Within r²SCAN+rVV10, InSbSe in #8 (absolute temperature 300 K) is found to have a median free path (heat carriers) of 44 nm, a median speed (heat carriers) of 1.5 km/s and a median lifetime (heat carriers) of 26 ps.
Vanadium on the Mn site (site 3 of 3) in RhMn3La2P4 in #115 (1 out of 9) was studied in PET-OMat-S (machine-learned potential), where its substitution energy equals -0.05 eV.
Within r2SCAN, La3Y5S8 in R-3m is found to have a volume of 22.7 Å³ per atom.
ZnNa4O3(11-2) in #9 was studied in r2SCAN (remark: may be polar), where its surface energy equals 0.62 J/m².
AgHg2O5N in #62 was studied in r²SCAN+rVV10, where its field gradient Vzz (Ag) equals -12.7 ×10²¹ V/m² and its field gradient's asymmetry (Ag) equals 0.55.
Within r²SCAN and r²SCAN+rVV10, NiGeSe3 in #12 is found to have an electronic permittivity of 9.88, an ionic permittivity of 0.90, a refractive index of 3.14, a birefringence of 0.514, a reflectance below the gap of 0.268 and an electronic polarisability of 20.8 Å³ per formula unit.
scheelite-type CrYO4 was studied in r²SCAN+U, where its formation energy equals -2.78 eV per atom.
Within r²SCAN with HSE06 band edges, a vacant Ta site (Va(Ta)) in RuTaAs in #216 (under the most favorable growth conditions for the defect) is found to have a formation energy with Fermi level at valence band top (charge +3) of 1.92 eV, a formation energy with Fermi level at valence band top (charge +2) of 1.43 eV, a formation energy with Fermi level at valence band top (charge +1) of 1.07 eV, a formation energy with Fermi level at valence band top (charge 0) of 1.94 eV, a formation energy with Fermi level at valence band top (charge -1) of 2.86 eV and a formation energy with Fermi level at valence band top (charge -2) of 3.81 eV.
Within HSE06, RbVCl3 in P63/mmc is found to have a sizes of the largest moments within atomic spheres (V) of 2.43 μB. Measurements on RbVCl3 (P63/mmc) find an ordered moment of 2.31 μB (for V, extrapolated to 0 K, by neutron scattering).
Ni2SnSb in R-3m was studied in r2SCAN (remark: doubtful: it relaxed to a cell whose proportions differ from the given one's by over 8%; without LO-TO splitting), where its highest zone-center phonon equals 165 cm⁻¹.
Within r2SCAN, AgPdSr3 in #14 is found to have a formation energy of -0.36 eV per atom.
Sn2Ca6P in #189 was studied in r2SCAN, where its net spin moment (with spin-orbit coupling) equals 1.11 μB per formula unit.
Within r²SCAN+rVV10, the cubic Ag(110)/orthorhombic KCuO2(010) interface (remark: this method failed a lab check: work of separation) is found to have a work of separation of 0.419 J/m².
A randomly mixed alloy of Bi4Te1.5Se1.5 in #166 was studied in r²SCAN+rVV10 (remark: HSE06's gap comes out narrower than the semilocal one, so one of them is wrong), where its mixing energy equals 8.9 meV/atom, its interaction parameter equals 0.083 eV per shared site, its density equals 8.27 g/cm³ and its volume above Vegard's law equals 0.8 %.
Within r2SCAN, Rh6LaGe4 in #187 is found to have an interband ε2 (0.5 eV) of 34, an interband ε2 (0.75 eV) of 44, an interband ε2 (1 eV) of 32, an interband ε2 (1.25 eV) of 27, an interband ε2 (1.5 eV) of 28 and an interband ε2 (2 eV) of 22.
Within HSE06 with spin–orbit coupling, SnAg2BaTeS3 in #1 is found to have a undoped conductivity over relaxation time (best conducting, 600 K) of 1.1e-05 ×10¹⁸ per Ω m s, a undoped conductivity over relaxation time (best conducting, 900 K) of 0.0015 ×10¹⁸ per Ω m s, a undoped conductivity over relaxation time (second, 600 K) of 8.2e-06 ×10¹⁸ per Ω m s, a undoped conductivity over relaxation time (second, 900 K) of 0.0011 ×10¹⁸ per Ω m s, a undoped conductivity over relaxation time (third, 600 K) of 4.8e-06 ×10¹⁸ per Ω m s and a undoped conductivity over relaxation time (third, 900 K) of 0.00065 ×10¹⁸ per Ω m s.
Ta3CaSr4O12 in #229 was studied in r2SCAN, where its mean Bader charge (Sr) equals 1.65 e, its mean Bader charge (Ca) equals 1.52 e, its mean Bader charge (Ta) equals 2.86 e and its mean Bader charge (O) equals -1.39 e.
NiAgRu2 in #99 was studied in PBEsol, where its phonon-limited resistivity at 300 K equals 14.8 μΩ cm.
Within B3LYP, PdKCsGe2 in #187 ((10-10)-plane biaxial strain: -1%) is found to have a volume of 45.1 Å³ per atom.
Within PBEsol, Sc3LuC3 in #9 (remark: doubtful: the gap is so narrow that the bands may be inverted) is found to have an electron effective mass of 0.09 electron masses.
RhI2Br in #12 was studied in r²SCAN+rVV10, where its theoretical band gap equals 1.04 eV.
Within r²SCAN+rVV10, PtSeO3 in P21/m is found to have a formation energy of -0.62 eV per atom.
the interface of Zn0.1875Mg0.8125Te with CdTe, coherently strained to (001)-oriented CdTe was studied in HSE06 with spin–orbit coupling, where its electron barrier from the first layer into the second equals -0.860 eV, its hole barrier from the first layer into the second equals -0.487 eV, its theoretical first layer's gap equals 2.613 eV and its theoretical second layer's gap equals 1.266 eV.
the orthorhombic NiGe(101)/tetragonal GeO2(110) interface was studied in r²SCAN+rVV10, where its shortest distance across equals 1.92 Å and its interface dipole equals -1.77 eV.
VCaO2 in #141 was studied in r2SCAN, where its formation energy equals -2.67 eV per atom.
Na3Cr3SnSe8 in R-3m was studied in r2SCAN, where its theoretical band gap equals 0.27 eV.
C32H32N2 in #2 was studied in r²SCAN+rVV10, where its electron effective mass equals 4.90 electron masses.
TeO3 in R-3c (-1.5% biaxial strain in the (11-20) plane) was studied in WC, where its theoretical band gap equals 1.66 eV. When unstrained TeO3 (VF3-type rhombohedral (phase I, beta-TeO3), R-3c) is measured, the band gap is 3.25 eV (powder).
Within r2SCAN, NbTi3 in #59 is found to have an electrons per atom (filled shells, Ti 3d) of 2.9, a band centre from the Fermi level (filled shells, Ti 3d) of -1.36 eV, an electrons per atom (filled shells, Nb 4d) of 4.6 and a band centre from the Fermi level (filled shells, Nb 4d) of -1.69 eV.
Within r²SCAN+rVV10, C14H10Br2CoN2S2 in P2/c is found to have an electron density of states mass of 18 m_e, an effective density of conduction states at 300 K of 1.8e+21 per cm³, a distance to the next conduction band of its spin of 0.00 eV, a hole density of states mass of 14 m_e, an effective density of valence states at 300 K of 1.4e+21 per cm³ and a distance to the next valence band of its spin of 0.00 eV.
Within r2SCAN, Ru2Y2O7 pyrochlore is found to have a mean linear thermal expansion (100 K) of 3.4 ppm/K, a mean linear thermal expansion (200 K) of 6.1 ppm/K, a mean linear thermal expansion (300 K) of 7.6 ppm/K, a mean linear thermal expansion (400 K) of 8.3 ppm/K, a mean linear thermal expansion (500 K) of 8.7 ppm/K and a mean linear thermal expansion (700 K) of 9.1 ppm/K.
Within r2SCAN, iridium-193 Mössbauer spectra of AlIrFeTi in #216 is found to have an isomer shift against Ir metal (Ir) of 1.02 mm/s and a quadrupole splitting (Ir) of 0.00 mm/s.